DFT results

Formula & Symmetry & System & Method & B$_{0}$ [GPa] & measured \\
\hline
SrRu2IrGa4 & R-3m & - & r2SCAN & 106 & - \\
Al$_{4}$BAs$_{4}$Sb & R3m & - & PBEsol & 71 & - \\
NiPt$_{5}$Cu$_{4}$ & P4/mmm & - & r2SCAN & 219 & - \\
zinc tetrafluoroborate & C2/m & - & r2SCAN+rVV10 & 21 & - \\
MgS & F-43m & - & PET-MAD-S 1.6 (machine-learned potential) & 58 & MgS (Fm-3m): bulk modulus 78.9 GPa (powder, high-pressure equation of state) \\
α-tellurium dioxide & - & - & r2SCAN & 40 & bulk modulus 48.7 GPa (single crystal, resonant ultrasound down to 10 K) \\
Mg2PdGa & P63/mmc & - & r2SCAN & 80 & - \\
titanium arsenide & P6$_{3}$/mmc & spin-unpolarized & r2SCAN & 127 & - \\
TaPd$_{10}$Cu$_{4}$ & I4/m & - & r2SCAN & 181 & - \\
Sc4RhAu3 & Pmmm & - & r2SCAN & 123 & - \\
BaWO3F2 & P21/c & - & r2SCAN & 46 & - \\
magnesium orthotellurate & R3 & - & r2SCAN & 151 & - \\
Ag$_{2}$ZnGa & Imm2 & - & r2SCAN & 96 & - \\
FeCoP$_{2}$ & Pmc2$_{1}$ & - & r2SCAN & 206 & - \\
Rb$_{2}$SrZn$_{2}$S$_{4}$ & C2/m & - & PBEsol & 27 & - \\
Cs$_{3}$KH$_{4}$O$_{4}$ & P1 & - & PBEsol & 24 & - \\